Computed values

With HSE06@PBE, we obtain for zinc-blende GaAs in F-43m (+0.75% shear strain between [110] and [001]) a calculated band gap of 1.1 eV. Measurements on unstrained GaAs (zincblende, F-43m) find a band gap of 1.42 eV (300 K, spectroscopic ellipsometry).
With r2SCAN meta-GGA, we obtain for Mn3IrH in Pmm2 a maximum local magnetic moment of 3.14 μ_B, a magnetic polarization J of 0.00 T, an absolute spin polarisation at the Fermi level of 0.0 % and a FM stabilisation energy against the most favourable competing order of -262 meV per magnetic atom.
Calculations on the lithium cobalt oxide Li2Co3O6 in C2/m with r2SCAN+U yield a V/N of 9 A^3/atom.
Calculations on the potassium zinc antimonide KZnSb in P6_3/mmc with DD-RSH-CAM with spin-orbit coupling yield a calculated band gap of 1.4 eV.
With r2SCAN meta-GGA, we obtain for the ruthenium oxide RuO2 in P4_2/mnm a phonon-limited basal-plane resistivity at 300 K of 31.07 uOhm cm, an e-ph resistivity at 300 K (I ∥ c) of 36.70 uOhm cm, a λep of 0.662 and an electronic mean free path at T = 300 K of 5.511 nm. In the lab, it shows a resistivity of 35 μΩ cm (rutile, single crystal, 295 K) and a resistivity of 36 μΩ cm (along c, 295 K, AC four-probe).
With PBE+D3(BJ), we obtain for a two-dimensional (2D) nanosheet of β-GaSe (2 ML) a cleaving energy of 0.3 J/m².
Calculations on Bi2Ge2Se5 in P-3m1 with HSE06 with spin-orbit coupling yield an offset of the lowest direct bandgap above the fundamental bandgap (HSE06 hybrid functional with spin–orbit interaction) of 0.00 eV and an Eg(HSE06) − Eg(HSE06+SOC) of 0.40 eV.
With DFT (PBEsol), we obtain for intermetallic AuCuSn8 in C222 (uniaxially strained by -1% along [100]) a total energy per atom referenced to zero strain of 0.588 meV atom⁻¹ and a uniaxial normal stress (compression negative) of -0.506 GPa.
Calculations on the nickel phosphide NiP2 in Pnma with r2SCAN meta-GGA yield a calculated band gap of 0.0 eV. When NiP2 (C2/c) is measured, the band gap is 0.73 eV (optical absorption edge at room temperature).
Calculations on the potassium indium chloride K2InCl3 in Cmmm with HSE06 hybrid DFT yield a calculated Eg (direct) of 4.25 eV.
Calculations on VTi2CN2 in I4mm with r2SCAN meta-GGA yield a D(E) averaged from about 0.2 eV below to about 0.2 eV above EF of 0.437 states/eV per atom, a direction-averaged Drude plasma frequency of 5.600 eV, an intraband plasma energy for polarisation parallel to the basal plane of 6.414 eV, a ħω_p,c of 3.435 eV, a ρ × λ (directional average) of 8.043 10⁻¹⁶ Ω m² and an in-plane ρλ product of 6.333 10⁻¹⁶ Ω m².
With r2SCAN+U, we obtain for the nickel oxide Ni7O8 in P2/m a volumetric mass density of 6.25 g/cm^3, a decomposition energy ΔEd (compound minus competing phases) of 77 meV atom⁻¹ and a density of states at the Fermi level of 0.23 per eV per atom.